Calculated properties

## MnPt4Ni4 (space group I4/mmm, #139)
r2SCAN+rVV10 results
computed band-gap energy: 0.00 eV

## Y2(CN2)3 (space group R-3c, #167), Y interstitial
r2SCAN with HSE06 band edges results
trap level E_t − E_v (3+/+): 2.89 eV
trap depth E_c − E_t (3+/+): 2.34 eV
trap level E_t − E_v (+/-): 3.96 eV
trap depth E_c − E_t (+/-): 1.27 eV
trap level E_t − E_v (-/3-): 4.55 eV
trap depth E_c − E_t (-/3-): 0.68 eV

## SrPtTeO6 (space group P312, #149)
DFT-r2SCAN results
hole effective mass m_h* in the (001) plane: 6.5 mₑ
hole mass parallel to the c-axis: 4.1 mₑ

## Rb3Au7 (space group Cmmm, #65)
DFT-r2SCAN results
volume per atom: 27.5 Å3/atom
expt.: volume 26.86 Å³/atom (diffraction)